When Nb$_2$S in P4/nmm, no. 129 (+2% uniaxial deformation along [110]) is calculated with GFN1-xTB (tight binding) (remark: doubtful: it relaxed to a cell whose proportions differ from the given one's by over 8%), the V/N is 17.1 Å³/atom. When AgCdCl6 in P-1 is calculated with r2SCAN+rVV10, the valence-band density-of-states effective mass is 6.8 mₑ, the valence-band effective DOS at room temperature is 4.4e+20 cm⁻³ and the splitting between the top valence band and the next same-spin band is 0.09 eV. We ran r2SCAN+U on LaCr(AsO$_4$)$_2$ in P$\bar{3}$m1, no. 164 and found that its m$_e$* in the ab plane is 2.2 mₑ. We ran PBEsol on MgZn$_3$Se$_3$Te in P3m1, no. 156 and found that its bulk modulus B is 55 GPa. We ran HISS on ScHf$_2$Cu$_3$ in P4/mmm, no. 123 and found that its frequency of the lowest Γ-point optical mode (negative values denote imaginary frequencies) is 63.65 cm⁻¹. We ran PBEsol on NaTaO$_2$ in R3m, no. 160 and found that its formation energy from the elements is -2.29 eV atom⁻¹. When a Ni-for-In substitution in beta-InSe in P6$_3$/mmc, no. 194 is calculated with the study of a defect (r2SCAN+rVV10, along one configuration coordinate), the full width at half-maximum (FWHM) of the defect-related PL band at room temperature is 0.34 eV and the Huang-Rhys factor of the defect is 22.9. In experiments on Ca2CoO3 (Cm), the volume is 19.71 Å³/atom (diffraction). We ran HSE06 on Ca$_2$CoO$_3$ in P$\bar{3}$m1, no. 164 and found that its V/N is 12.2 Å³/atom.